Calculated properties

Task: estimate the r2SCAN result for Ga2 Ge1 Sr2 (C2/m, no. 12).
Answer: atomic volume 27.1 Å3/atom

Q: What does r2SCAN give for Ce1 In1 Rh1 (P-62m, no. 189)?
A: The atomic volume is 21.8 Å3/atom.

Task: estimate the PET-OMat-S (machine-learned potential) result for C1 Si5 (C222, no. 21).
Answer: atomic volume 16.5 Å3/atom

Q: What does rev-vdW-DF2 give for Ga2 O8 P2 Sn1 (P-3, no. 147)?
A: The atomic volume is 14.9 Å3/atom.

Q: What does r2SCAN give for C2 Nb1 P2 Ti3 (P3m1, no. 156)?
A: The atomic volume is 12.8 Å3/atom.

Q: What does PBEsol give for Ce1 Nd2 Os2 (Immm, no. 71)?
A: The atomic volume is 23.2 Å3/atom.

Q: What does r2SCAN give for Cd2 Ge1 N4 Sn1 (I-4, no. 82)?
A: The atomic volume is 14.3 Å3/atom.

Task: estimate the PBEsol result for Co2 Fe1 Ni9 (P4/mmm, no. 123) (at 4 GPa).
Answer: atomic volume 10.3 Å3/atom

Q: What does optB86b-vdW give for MgAgAs-type HfNiSn?
A: The atomic volume is 18.6 Å3/atom.
In experiments on it, the volume is 18.77 Å³/atom (diffraction).

Task: estimate the r2SCAN result for Ge1 Se1 Sn1 Te1 (R3m, no. 160) (+1% biaxial strain in the (10-10) plane).
Answer: atomic volume 28.5 Å3/atom

Task: estimate the HSE06 result for Br6 Ca1 Ni1 (R-3, no. 148).
Answer: atomic volume 28.2 Å3/atom

Q: What does r²SCANh give for Mo2Si2O7 (C2/m)?
A: The atomic volume is 11.6 Å3/atom.

Q: What does PBEsol give for Cr3 Fe5 (Cmmm, no. 65) (remark: doubtful)?
A: The atomic volume is 10.5 Å3/atom.

Q: What does r2SCAN give for YNiC2 (Amm2)?
A: The atomic volume is 12.1 Å3/atom.

Q: What does PBEsol give for Ni13 Pd2 (P-1, no. 2)?
A: The atomic volume is 11.0 Å3/atom.

Task: estimate the r2SCAN result for Ag1 Pd2 W1 (P4/mmm, no. 123) (+0.75% biaxial strain in the (001) plane).
Answer: atomic volume 15.6 Å3/atom